DFT results

According to r2SCAN+U+rVV10, NiTcI6 (P-31m) has a cell volume per atom of 34.9 Å³ per atom. According to PET-OMat-S (machine-learned potential), Ga8CoLa2 (P4/mmm, #123) (+1% strain applied along the [100] axis) has a cell volume per atom of 20.3 Å³ per atom. According to DFT (r2SCAN), BaPt2P2 (P4/nmm) has a cell volume per atom of 20.7 Å³ per atom. At the DFT (r2SCAN) level, Zn4Cu7Ir (P-1, #2) shows a cell volume per atom of 12.4 Å³ per atom. In the lab, MoO2 (P21/c) shows a volume of 10.96 Å³/atom (diffraction). According to vdW-DF3-opt2, monoclinic MoO2 has a cell volume per atom of 11.0 Å³ per atom. At the r2SCAN+U level, CrPb3O6 (Cmc21, #36) shows a cell volume per atom of 17.3 Å³ per atom. As measured, In2Au (Fm-3m) has a volume of 22.91 Å³/atom (diffraction). According to MACE-MPA-0 (machine-learned potential), fluorite-type In2Au has a cell volume per atom of 25.0 Å³ per atom. At the r2SCAN+U+rVV10 level, VCrI6 (C2/c, #15) shows a cell volume per atom of 34.9 Å³ per atom. At the DFT (r2SCAN) level, SnZr3C (Cmcm, #63) shows a cell volume per atom of 19.0 Å³ per atom. At the DFT (PBEsol) level, ordered Ge0.375Si0.625 (P-43m, #215) shows a cell volume per atom of 20.9 Å³ per atom. At the DFT (r2SCAN) level, La5Ti2O12 (C2/m) shows a cell volume per atom of 15.2 Å³ per atom. At the SOGGA level, FeTl2BiO6 (P1, #1) (parallel (FM) spin order) shows a cell volume per atom of 13.5 Å³ per atom. At the r2SCAN+U level, Cu3GeBr2F6 (C2/m) shows a cell volume per atom of 15.1 Å³ per atom. According to PBEsol+U, Os2Y (Fd-3m, #227) has a cell volume per atom of 17.6 Å³ per atom. According to DFT (r2SCAN), Al6Be2O11 (C2/c, #15) has a cell volume per atom of 8.5 Å³ per atom. According to DFT (PBEsol), AgBSe2 (Cc, #9) (at p = 2 GPa) has a cell volume per atom of 20.1 Å³ per atom. According to WC, Mg2ZnAl3Sb3Te3 (Cm) has a cell volume per atom of 30.9 Å³ per atom. According to DFT (r2SCAN), K4Pa3NpN8 (R-3m) has a cell volume per atom of 17.7 Å³ per atom. At the rev-vdW-DF2 level, Au2ScYGe2 (P3m1, #156) shows a cell volume per atom of 19.8 Å³ per atom. At the hybrid DFT (HSE06) level, Y2PdAg (Fm-3m) shows a cell volume per atom of 22.8 Å³ per atom. According to DFT (r2SCAN), RhLiNa2H6 (P-3m1, #164) (under biaxial strain of +0.8% in the (0001) plane) has a cell volume per atom of 11.7 Å³ per atom. At the B3LYP level, Au31TlS16 (R-3m, #166) shows a cell volume per atom of 26.9 Å³ per atom. At the DFT (r2SCAN) level, GaAuTe2 (I-42d, #122) shows a cell volume per atom of 30.1 Å³ per atom. Experimentally, AlLaGe (I41md) has a volume of 23.23 Å³/atom (diffraction). According to MS2, AlLaGe (P6/mmm, #191) has a cell volume per atom of 23.9 Å³ per atom. At the DFT (r2SCAN) level, Cu2Ni7La3 (R-3m, #166) shows a cell volume per atom of 15.3 Å³ per atom. According to DFT (r2SCAN), Ni2RbP2 (Cmcm, #63) has a cell volume per atom of 20.0 Å³ per atom. According to DFT (r2SCAN), Pd7Te4 (P21212, #18) has a cell volume per atom of 19.9 Å³ per atom. In experiments on unstrained SnCu3 (Cmcm), the volume is 14.29 Å³/atom (293 K, diffraction). According to DFT (r2SCAN), SnCu3 (P63/mmc, #194) (under biaxial strain of +2.4% in the (11-20) plane) has a cell volume per atom of 14.4 Å³ per atom. At the r2SCAN+SOC level, CuTiB (Cmcm, #63) shows a cell volume per atom of 10.8 Å³ per atom. At the hybrid DFT (HSE06) level, Sc2LuLa3O9 (P3m1, #156) shows a cell volume per atom of 14.0 Å³ per atom. At the DFT (r2SCAN) level, AuPdSr6Ba2 (Fm-3m, #225) shows a cell volume per atom of 47.8 Å³ per atom. At the DFT (PBEsol) level, Ag2Cu3Al2 (C2/m) (-1% uniaxial strain along [001]) shows a cell volume per atom of 13.7 Å³ per atom.